Calculated properties

Compound	Symmetry	System	Functional	Volume per atom [Å3/atom]	measured
Cs2InBiI6	Fm-3m, cubic	(111) biaxial strain, ε = +1.5%	DFT-PBEsol	47.9	-
BaPdInGa	R3m	-	r²SCAN+SOC	27.0	-
YMg2O2(PO4)	P-1, triclinic	-	r²SCAN+rVV10	11.9	-
La4GeSbS2	P2/m, monoclinic	-	r²SCAN+rVV10	29.1	-
CdPdSn2O6	Cmmm, orthorhombic	-	r²SCAN+rVV10	12.4	-
Sb2TeBr	R-3m, rhombohedral	-	r²SCAN+rVV10	33.8	-
copper metavanadate	Amm2, orthorhombic	-	OFR2	14.2	-
MgPtAu	Cmcm, orthorhombic	-	DFT-r2SCAN	16.4	-
Cu5FeO8	F-43m, cubic	-	r²SCAN+U	10.1	-
HgBe4Te5	I-4, tetragonal	-	r²SCAN+rVV10	24.5	-
Zn2SnGeAs4	I-4	-	SevenNet-0 (machine-learned potential)	24.9	-
GaSF	R3m, rhombohedral	at p = 4 GPa	CHGNet 0.3.0+D3(BJ) (machine-learned potential)	17.6	-
Th5Fe4OsC5H5	P4_2/m, tetragonal	-	DFT-r2SCAN	13.3	-
L10 FeNi	P4/mmm, tetragonal	at p = 4 GPa	SevenNet-0 (machine-learned potential)	11.0	FeNi (P4/mmm) at ambient pressure: volume 11.49 Å³/atom (diffraction)
Ti6FeAs2	P-62m	-	DFT-r2SCAN	15.5	-
Mg7In5	Cmmm	-	DFT-r2SCAN	22.5	-
Cr2Pd8Cu	C2/m, monoclinic	-	DFT-r2SCAN	14.5	-
cerium tritelluride	Cmcm, orthorhombic	-	DFT-r2SCAN	32.5	CeTe3 (Ama2): volume 31.13 Å³/atom (diffraction)
Nb11Ru	Immm, orthorhombic	-	DFT-r2SCAN	17.6	-
ZrRh2Si2	P21/m	-	DFT-r2SCAN	15.4	-
Ba2TmInSe5	Cmc2_1, orthorhombic	-	r²SCAN+rVV10	29.4	-
AuAlTe2	I-42d	-	PET-OMat-S (machine-learned potential)	30.9	-
Sn2S3Te	P-3m1, trigonal	(0001) biaxial strain, ε = -0.5%	HSE06+D3(BJ)	23.9	-
AgMn2PaO6	R3, rhombohedral	-	r²SCAN+U	12.2	-